Simulation summary

Compound; Symmetry; Case; Method; Remark; Result; measured
Pt4Sb4Ti3; I-42m; T/K = 300; r²SCAN; -; "lattice contribution to the thermal conductivity parallel to a 13 W m-1 K-1; lattice thermal conductivity κ_l in the b direction 13 W m-1 K-1; lattice thermal conductivity along the c axis 12 W m-1 K-1"; -
sigma-AlTa2; P42/mnm; T/K = 300; r²SCAN; "metallic, and in good metals electrons carry most of the heat; the lattice part leaves out scattering by electrons, so may be too high"; "lattice contribution to the thermal conductivity parallel to a 16 W m-1 K-1; lattice thermal conductivity κ_l in the b direction 16 W m-1 K-1; lattice thermal conductivity along the c axis 33 W m-1 K-1"; thermal conductivity 11.1 W/(m K)
CuS2Sc; Pnma; T/K = 300; r²SCAN; -; "lattice contribution to the thermal conductivity parallel to a 2.1 W m-1 K-1; lattice thermal conductivity κ_l in the b direction 2.4 W m-1 K-1; lattice thermal conductivity along the c axis 2.0 W m-1 K-1"; -
hafnium silicate; I41/amd; T/K = 300; r²SCAN; -; "lattice thermal conductivity κ_L 20 W m-1 K-1; k_L (no isotope scattering) 20 W m-1 K-1; κ_ph with boundary scattering for 100 nm grains 11 W m-1 K-1; thermal diffusivity of the lattice 7.9 mm²/s; C_V 2.56 MJ/(m³ K); specific-heat-weighted anharmonic phonon linewidth in percent of frequency 1.0"; thermal conductivity 13.3 W/(m K) (polycrystal, 97.6% dense, 303 K, laser flash and hot disk)
wurtz-stannite AgCd2GaSe4; Pmn21; T/K = 300; r2SCAN+rVV10; -; "lattice contribution to the thermal conductivity parallel to a 1.2 W m-1 K-1; lattice thermal conductivity κ_l in the b direction 1.1 W m-1 K-1; lattice thermal conductivity along the c axis 1.3 W m-1 K-1"; -
MnIn2Se2S2; C2; at 300 K; r2SCAN+rVV10; -; "lattice thermal conductivity κ_L 4.7 W m-1 K-1; k_L (no isotope scattering) 4.8 W m-1 K-1; κ_ph with boundary scattering for 100 nm grains 2.6 W m-1 K-1; thermal diffusivity of the lattice 3.2 mm²/s; C_V 1.48 MJ/(m³ K); specific-heat-weighted anharmonic phonon linewidth in percent of frequency 1.4"; -
MoN3Sr; P1; T/K = 600; r²SCAN; -; "lattice thermal conductivity κ_L 2.6 W m-1 K-1; k_L (no isotope scattering) 2.6 W m-1 K-1; κ_ph with boundary scattering for 100 nm grains 2.2 W m-1 K-1; thermal diffusivity of the lattice 1.0 mm²/s; C_V 2.64 MJ/(m³ K); specific-heat-weighted anharmonic phonon linewidth in percent of frequency 3.6"; -
Ba2O8Sn3; C2/m; T/K = 600; r²SCAN; -; "lattice contribution to the thermal conductivity parallel to a 2.6 W m-1 K-1; lattice thermal conductivity κ_l in the b direction 3.3 W m-1 K-1; lattice thermal conductivity along the c axis 4.0 W m-1 K-1"; -